Reported measurements

## BaCoS2 (Cmme, Z = 4, diffraction)
Measured results
unit cell volume: 374 Å³

## Cs2SnI6 (Fm-3m, 36 atoms per cell, 10 K, time-of-flight neutron powder diffraction)
Measured results
unit cell volume: 1530 Å³

## SnTe (Fm-3m, 8 atoms per cell, powder X-ray diffraction)
Measured results
unit cell volume: 252 Å³

## C13H3F5N (P-1, 44 atoms per cell, 100 K, diffraction)
Measured results
unit cell volume: 517 Å³